Computed values

DFT-PBEsol predicts that Hf2TaC2N [P-3m1] (remark: without LO-TO splitting) has an ω_max(Γ) of 658 cm-1.
DFT-r2SCAN gives Sc5Tl3 [I4/mcm] a mass per unit volume of 7.39 g/cc, an energy relative to competing phases of 8 meV atom⁻¹, a cohesive energy per atom of 3.67 eV/atom and a density of states at the Fermi energy of 0.37 per eV per atom.
DFT (LDA) predicts that a two-dimensional crystal of GeBi2S2Te2 [R3m] (2-layer slab) has an energy of cleavage of 0.33 J m-2.
DFT-PBEsol gives NbTaN2 [P-3m1] an enthalpy of formation of -1.16 eV/atom.
r2SCAN+rVV10 predicts that La4NTe4 [P-43m] has a total magnetic moment per atom of 0.00 μ_B/atom.
DFT-r2SCAN gives Sr2CeO4 [Pbam] a mass per unit volume of 5.51 g/cc, an energy relative to competing phases of -36 meV atom⁻¹ and a cohesive energy per atom of 6.04 eV/atom.
DFT-r2SCAN predicts that Pb2SiO4 [Imm2] has a volume per atom of 20.1 Å^3/atom. Experiment gives Pb2SiO4 (C2) a volume of 16.01 Å³/atom (diffraction).
DFT-PBEsol predicts that Ti2AlC MAX phase [P63/mmc] (-1.5% biaxial strain in the (0001) plane) has an intrinsic resistivity at 300 K of 11.1 μΩ-cm. Measurements on unstrained Ti2AlC (P63/mmc) find a resistivity of 22.7 μΩ cm (ceramic).
DFT-HSE06 gives wurtzite AlN [P63mc] a computed E_g (direct) of 5.562 eV. In the lab, it shows a band gap of 6.2 eV (wurtzite, 298 K).
DFT-PBEsol predicts that TiCu2Al [Fm-3m] (at 4 GPa) has a compression modulus of 166 GPa.
DFT-r2SCAN gives UBeSi [P6_3/mmc] (nonmagnetic calculation) a mass per unit volume of 9.33 g/cc, a cohesive energy per atom of 4.82 eV/atom and a density of states at the Fermi energy of 0.977 per eV per atom.
r2SCAN+U predicts that Sr2CoRhO6 [C2/m] has a mass per unit volume of 6.03 g/cc, an energy relative to competing phases of -17 meV atom⁻¹ and a density of states at the Fermi energy of 0.23 per eV per atom.
GFN1-xTB (tight binding) gives wurtzite CuBr an elastic tensor component C33 of 75.88 GPa, an elastic tensor component C44 of 9.65 GPa, a ν (Hill average) of 0.392, a polycrystalline longitudinal sound velocity of 3.671 km s⁻¹, a transverse wave speed c_T in a polycrystalline solid of 1.548 km s⁻¹ and a θ_D from the mean sound velocity of 179.3 K. When CuBr (F-43m) is measured, the longitudinal speed of sound is 3.33 km/s (single crystal, low temperature, resonant Brillouin scattering) and the Debye temperature is 163 K (from elastic constants, from the elastic constants measured by Hanson et al.).
DFT-PBE predicts that As [I4/mcm] has a mass per unit volume of 5.82 g/cc, an energy relative to competing phases of 238 meV atom⁻¹, a cohesive energy per atom of 2.73 eV/atom and a density of states at the Fermi energy of 0.41 per eV per atom. As measured, As (R-3m) has a cohesive energy of 301.8 kJ/mol, or 3.128 eV per atom (enthalpy of atomisation). As measured, As (gray, rhombohedral, R-3m) has a density of 5720 kg/m³, or 5.72 g/cm³ (293 K).
DFT-r2SCAN gives U4PdGa12 [Im-3m] a mass per unit volume of 9.84 g/cc, an energy relative to competing phases of -48 meV atom⁻¹, a cohesive energy per atom of 4.01 eV/atom and a density of states at the Fermi energy of 0.34 per eV per atom.
PET-OMat-S (machine-learned potential) gives a (100) slab of Fe2InSb [P2_1] (5.0 Å thick film) a surface formation energy of 0.48 J m-2.
PET-OMAD-S (machine-learned potential) predicts that rock-salt CaS [Fm-3m] (external pressure of 1 GPa) has a volume per atom of 22.0 Å^3/atom. Experiment gives CaS (Fm-3m) at ambient pressure a volume of 23.03 Å³/atom (diffraction).
r2SCAN+U predicts that LiCrF4 [I4_1md] (remark: the magnetic order is undecided) has a largest site-resolved magnetic moment of 2.37 μ_B, a magnetic polarization J of 0.56 T and a magnetic energy difference ΔE = E_other − E_FM (lowest-energy other order) of 0.0 meV per magnetic atom.
DFT-PBEsol gives TiCoCu2 [P4mm] a mean Fermi velocity ⟨v_F⟩ of 2.680 10⁵ m/s, an elastic tensor component C11 of 201.5 GPa, an elastic tensor component C12 of 202.4 GPa, an elastic tensor component C13 of 127.1 GPa, an elastic tensor component C33 of 279.3 GPa and an elastic tensor component C44 of 68.77 GPa.
DFT-PBEsol predicts that wurtzite ZnS (external pressure of 16 GPa) has a compression modulus of 145 GPa. Measurements on ZnS (P63mc) at ambient pressure find a bulk modulus of 76 GPa (single crystal).
DFT-HSE06 gives NaClO4 [P-43m] a computed direct gap E_g^dir of 7.69 eV, a mass per unit volume of 2.41 g/cc and an energy relative to competing phases of 160 meV atom⁻¹. Experimentally, NaClO4 (Cmcm) has a density of 2.499 g/cm³.
DFT-r2SCAN predicts that LiZnI5 [P1] (remark: without LO-TO splitting) has an ω_max(Γ) of 243 cm-1.
a study of an altermagnet's splitting in HSE06 (with r2SCAN's k-mesh correction) gives LiCuMnSe2 [Fdd2] (remark: from a coarse k-mesh) a mean AM spin splitting at the HSE06 level of 0.090 eV.
r2SCAN+rVV10 gives CrSBr [F-43m] a total magnetic moment per atom of 1.00 μ_B/atom. When CrSBr (orthorhombic layered van der Waals, Pmmn) is measured, the saturation moment per atom is 0.9167 μB (single crystal, in a saturating field, magnetization).
PET-MAD-S 1.6 (machine-learned potential) predicts that PbCdF4 [R-3m] has an elastic tensor component C44 of 34.74 GPa and a ν (Hill average) of 0.380.
DFT-PBE gives nitrogen at the oxygen position in ScGaO3 [R3c] (with 16.7% nitrogen) an a-axis length of 5.253 Å, a c lattice constant of 14.14 Å, a ⟨d⟩ from the doped site to its 4 NNs of 2.156 Å and a change in average atomic volume of 2.963 %.
DFT (LDA) gives Mg3SbAs [C2/m] a hole effective mass m_h* harmonically averaged over directions of 0.168 m_0.
DFT-r2SCAN gives kotulskite (PdTe) [P6_3/mmc] a mean density of states in a window of roughly ±0.2 eV centred on E_F of 0.491 states/eV per atom, a mean Fermi velocity ⟨v_F⟩ of 5.917 10⁵ m/s, a direction-averaged Drude plasma frequency of 5.673 eV, a basal-plane Drude plasma energy ħω_p of 5.087 eV, a c-axis Drude plasma frequency of 6.694 eV and a direction-averaged resistivity scaling figure of merit (ρ_0λ) of 10.32 10⁻¹⁶ Ω m².
GW (G₀W₀@PBE) gives rock-salt RbF a computed electronic band gap of 8.76 eV. Experiment gives RbF (Fm-3m) a band gap of 10.3 eV (rock salt, mostly low-temperature values).
DFT-r2SCAN predicts that Cs3AgF4 [Pm-3m] has a mass per unit volume of 4.97 g/cc, an energy relative to competing phases of 153 meV atom⁻¹ and a cohesive energy per atom of 3.35 eV/atom.
DFT-PBEsol predicts that epsilon-FeSi [P2_13] (external pressure of 8 GPa) (remark: without LO-TO splitting) has an ω_max(Γ) of 504 cm-1. In experiments on FeSi (cubic B20, P213) at ambient pressure, the highest zone-centre phonon is 436 cm⁻¹ (Raman scattering).
optB88-vdW predicts that Sc3AlN4 [I4/mmm] (-1% biaxial strain in the (001) plane) has a hole effective mass m_h* harmonically averaged over directions of 0.323 m_0.